Experimental results

composition, source, conventional cell volume
"MgZn2 (C14, P63/mmc, Z = 4)", experimental, "197 Å³, or 16.42 Å³ per atom"
"VSb2 (C16, I4/mcm, 12 atoms per cell)", experimental, "242.2 Å³, or 20.18 Å³ per atom"
"Sr2NbFeO6 (I4/m, 20 atoms per cell, X-ray and electron diffraction)", experimental, "250.5 Å³, or 12.53 Å³ per atom"
"C10H22MgN4O16P4 (P-1, Z = 1, 294 K, diffraction)", experimental, "537 Å³, or 9.42 Å³ per atom"
"Nb5Ga4 (P63/mcm, Z = 2, diffraction)", experimental, "298.7 Å³, or 16.60 Å³ per atom"
"SmZn (CsCl type, Pm-3m, Z = 1, 298 K)", experimental, "47.71 Å³, or 23.86 Å³ per atom"
"Na2LiGaAs2 (Cmce, Z = 8, diffraction)", experimental, "999.2 Å³, or 20.82 Å³ per atom"
"InH9C3 (P42/n, Z = 8, 100 K, diffraction)", experimental, "1068 Å³, or 10.27 Å³ per atom"